The first ionization energy is 7.12 eV for technetium, 7.36 eV for ruthenium, 7.46 eV for rhodium and 8.34 eV for palladium.